Simulation summary

Crystal & Symmetry & System & Method & Remark & Result & observed \\
\hline
Li$_{3}$Tl$_{2}$Br$_{5}$ & #12 & - & r2SCAN & - & r2SCAN-calculated gap in the absence of spin-orbit effects 3.51 eV & - \\
R3c BiAlO$_{3}$(11$\bar{2}$0) covered by P4$_{2}$/mnm RuO$_{2}$(100) & - & - & r2SCAN+rVV10 & - & shortest interatomic distance across the interface 1.90 Å; interface dipole potential step ΔV 0.156 eV & - \\
Hf$_{3}$Ag$_{2}$In$_{3}$ & #71 & - & r2SCAN & - & zz component of the Ag electric-field-gradient tensor in its principal axis system 1.88 ×10²¹ V/m²; (V$_{xx}$ − V$_{yy}$)/V$_{zz}$ at the Ag site 0.21 & - \\
IrPdCuGa & #216 & +2% biaxial (001) strain at constant perpendicular cell length & r2SCAN & - & frequency of the lowest Γ-point optical mode (negative values denote imaginary frequencies) 127.7 cm⁻¹ & - \\
La$_{4}$Ga$_{6}$O$_{15}$ & #46 & - & r2SCAN & - & average volume per atom 13.6 Å³/atom & volume 13.54 Å³/atom (293 K, diffraction) \\
TlOsOBr$_{4}$ & #12 & - & r2SCAN+rVV10 & - & zz component of the Tl electric-field-gradient tensor in its principal axis system 5.11 ×10²¹ V/m²; zz component of the O electric-field-gradient tensor in its principal axis system 2.11 ×10²¹ V/m²; (V$_{xx}$ − V$_{yy}$)/V$_{zz}$ at the O site 0.35; magnitude of the O quadrupole coupling constant 1.31 MHz; highest ν$_{NQR}$(O) 0.384 MHz & - \\
YZr$_{2}$N$_{3}$ & #129 & - & r2SCAN & - & E$_{form}$ -1.92 eV/atom & - \\
K$_{2}$PbThS$_{4}$ & #10 & - & r2SCAN+rVV10 shifted to the HSE06 gap & - & refractive index in the long-wavelength limit 2.34; electronic contribution to the dielectric constant 5.46; refractive index at 589 nm 2.48; optical anisotropy Δn in the long-wavelength limit 0.210; birefringence Δn at 589 nm 0.270; threshold energy for direct absorption of 1 per micrometer 3.50 eV & - \\
MgCdCu$_{2}$ & #225 & - & HSE06 & - & computed energy band gap 0.00 eV & - \\
LaMgCu$_{2}$ & #166 & - & r2SCAN & - & unscreened plasma frequency 4.98 eV; root-mean-square Fermi velocity 5.34 ×10⁵ m/s; ρ·λ 11.7 ×10⁻¹⁶ Ω m²; lowest plasma frequency ω$_{p}$ 3.21 eV; ħω_p (max) 5.66 eV; product of resistivity and electron mean free path along the most favourable axis 9.25 ×10⁻¹⁶ Ω m² & - \\
BaTa$_{2}$Nb$_{2}$O$_{6}$ & #123 & - & r2SCAN & - & density of states at the Fermi energy including spin-orbit interaction 0.17 per eV per atom & - \\
Ga$_{2}$PaBr$_{6}$ & #148 & - & r2SCAN+rVV10 & - & magnitude of the Br quadrupole coupling constant 30.8 MHz; highest ν$_{NQR}$(Br) 17.1 MHz & - \\
Tb$_{6}$BeI$_{12}$ & #148 & - & r2SCAN & - & average volume per atom 39.3 Å³/atom & - \\
Au$_{2}$GeBi$_{2}$ & #2 & (010) face, 18.0 Å thick & PBEsol & - & avg. NN distance r$_{NN}$ 2.718 Å; z$_{max}$ − z$_{min}$ of the slab's atomic positions 16.47 Å; smallest interatomic separation 2.511 Å & - \\
crystalline Pt$_{3}$Al on top of a-ZrO$_{2}$, with 7 O/nm² at the interface & - & - & r2SCAN with HSE06 band edges & a learned potential made the glass; doubtful & E$_{F}$ − E$_{v}$ at the interface 2.207 eV & - \\
Fddd Sc$_{2}$Se$_{3}$(001) on Fd$\bar{3}$m Si(110), lattice match 2 & - & - & r2SCAN+rVV10 with HSE06 band edges & - & VBO (Sc$_{2}$Se$_{3}$ − Si) -0.714 eV; CBO (Sc$_{2}$Se$_{3}$ − Si) -0.580 eV & - \\
Mg$_{2}$BeCd$_{3}$Te$_{6}$ & #156 & -1.5% biaxial (0001) strain at constant perpendicular cell length & r2SCAN & - & computed lowest direct band-gap energy E$_{dir}$ 1.670 eV & - \\
H$_{4}$PbNCl$_{3}$ & #146 & external pressure of 8 GPa & PBEsol & - & static ε$_{r}$ 9.0 & - \\
BaMgGe & #198 & - & SevenNet-l3i5 (machine-learned potential) & - & bulk modulus B$_{0}$ 31 GPa & - \\
BaAl$_{2}$S$_{4}$ & #125 & - & r2SCAN+rVV10 & - & average phonon frequency of the Ba atoms 83 cm⁻¹; average phonon frequency of the Al atoms 337 cm⁻¹; average phonon frequency of the S atoms 246 cm⁻¹ & - \\
YbGa$_{4}$ & #12 & - & r2SCAN & - & reflectivity (450 nm) 61 %; reflectivity (550 nm) 59 %; reflectivity (633 nm) 58 %; reflectivity (650 nm) 58 % & - \\
Sr3Cu2Cd2Sb4 & P-3m1 & - & r2SCAN+rVV10 shifted to the HSE06 gap & - & refractive index in the long-wavelength limit 3.43; electronic contribution to the dielectric constant 11.8; refractive index at 589 nm 4.64; optical anisotropy Δn in the long-wavelength limit 0.223; birefringence Δn at 589 nm 0.290; threshold energy for direct absorption of 1 per micrometer 1.49 eV & - \\
Sc$_{4}$Mg$_{5}$In & #12 & - & r2SCAN & - & 44 component of the elastic stiffness tensor in Voigt notation 15.9 GPa; 55 component of the elastic stiffness tensor in Voigt notation 49.4 GPa; 66 component of the elastic stiffness tensor in Voigt notation 54.0 GPa; 15 component of the elastic stiffness tensor in Voigt notation 23.3 GPa; 25 component of the elastic stiffness tensor in Voigt notation -15.2 GPa; 35 component of the elastic stiffness tensor in Voigt notation -5.8 GPa & - \\
Pd6AuAl2 & Fmmm & - & r2SCAN & - & average interband ε₂ between 800 and 2500 nm 27 & - \\
alpha-quartz GeO$_{2}$ & - & - & r2SCAN & - & electron DOS effective mass 0.42 m0; effective DOS N$_{c}$ (T = 300 K) 6.8e+18 cm⁻³; E$_{CB2}$ − E$_{CB1}$ 3.89 eV; hole eff. mass 8.1 m0; density-of-states mass m$_{d}$* for holes 24 m0; valence band effective density of states N$_{v}$ at 300 K 3e+21 cm⁻³ & - \\
Ho$_{5}$In$_{3}$ & #140 & - & r2SCAN & - & electronic density of states at the Fermi level N(E$_{F}$) 0.68 per eV per atom & - \\
Hf$_{2}$TiPd$_{4}$As$_{4}$ & #6 & conduction electrons & r2SCAN+SOC & The undoped crystal's own electrons and holes change the coefficient by 10 μV/K or more up to 10²⁰ per cm³ at 300 K, up to 10²¹ at 600 K and up to 10²¹ at 900 K, and the second set's often at heavier doping and lower temperature too. Those values, of which some even have their sign reversed, hang on the overlap, and on giving electrons and holes the same relaxation time. r2SCAN can close a real gap. HSE06 gives these bands no gap & thermoelectric power at 600 K and a carrier density of 1e+18 cm⁻³ 20 uV/K; thermoelectric power at 600 K and a carrier density of 1e+19 cm⁻³ 19 uV/K; thermoelectric power at 600 K and a carrier density of 1e+20 cm⁻³ 6 uV/K; thermoelectric power at 600 K and a carrier density of 1e+21 cm⁻³ -51 uV/K & - \\
α-MgAgSb & - & neodymium at the silver position, 4a position (0, 0, 0.25), optimal growth conditions for forming this defect & r2SCAN with HSE06 band edges & further charges may be stable & formation energy with the Fermi level at midgap 2.46 eV & - \\
Ia$\bar{3}$ Dy$_{2}$O$_{3}$(110) covered by Pm$\bar{3}$m AuZn(110) & - & - & r2SCAN+rVV10 & - & shortest interatomic distance across the interface 1.99 Å; interface dipole potential step ΔV 2.71 eV & - \\
BaGa$_{4}$Se$_{7}$ & #31 & - & r2SCAN+rVV10 & - & electron DOS effective mass 0.89 m0; effective DOS N$_{c}$ (T = 300 K) 2.1e+19 cm⁻³; E$_{CB2}$ − E$_{CB1}$ 0.20 eV; hole eff. mass 1.2 m0; density-of-states mass m$_{d}$* for holes 2.7 m0; valence band effective density of states N$_{v}$ at 300 K 1.1e+20 cm⁻³ & - \\
C$_{10}$H$_{10}$CoI & #63 & - & r2SCAN+rVV10 & - & bulk modulus B$_{0}$ 11 GPa & - \\
CaZn$_{3}$S$_{2}$Se$_{2}$ & #38 & - & LDA & - & average volume per atom 21.3 Å³/atom & - \\